DFT results

[r²SCAN+rVV10] K2CrNp2Se6 in C2/m: ΔEf = -1.47 eV per atom
[r2SCAN meta-GGA] BaF3 in R-3m: ΔEf = -3.14 eV per atom
[r2SCAN meta-GGA] AcAg3Sc4O12 in Im-3: ΔEf = -2.45 eV per atom
[r2SCAN meta-GGA] CoPt3 in Pmm2: ΔEf = -0.03 eV per atom
[HSE06 hybrid DFT] HfW2S2Se4 in P3m1 (remark: doubtful: it includes the strain energy of another functional's geometry): ΔEf = -0.69 eV per atom
[DFT-LDA] YSc2Al2N5 in I4/mmm (remark: doubtful: it includes the strain energy of another functional's geometry): ΔEf = -1.95 eV per atom
[r2SCAN meta-GGA] In8Sn3Bi2 in C2/m: ΔEf = 0.07 eV per atom
[r2SCAN meta-GGA] Yb3Ga4Ge6 in C2/m: ΔEf = -0.46 eV per atom
[WC] TiSi4TaC6 in P3m1 (remark: doubtful: it includes the strain energy of another functional's geometry): ΔEf = -0.10 eV per atom
[r²SCAN+rVV10] Ag8Hg16In7MoSe32 in P1: ΔEf = -0.31 eV per atom
[AM05] LiIrSi2O6 in R3 (remark: doubtful: it includes the strain energy of another functional's geometry): ΔEf = -1.84 eV per atom
[r2SCAN meta-GGA] chalcopyrite TlCuS2 in I-42d: ΔEf = -0.32 eV per atom [lab value: formation enthalpy -93.59 kJ/mol, or -0.2425 eV/atom (298 K, EMF with Cu4RbCl3I2 solid electrolyte)]
[r2SCAN meta-GGA] CsCl-type TmZn: ΔEf = -0.41 eV per atom
[revPBE+D3] Ba3P3O10Cl in Pca21: ΔEf = -2.69 eV per atom
[r2SCAN meta-GGA] Rb2KCaF5 in P4/mmm: ΔEf = -3.32 eV per atom
[DFT (PBEsol)] Sc2Ga3 in Immm: ΔEf = -0.55 eV per atom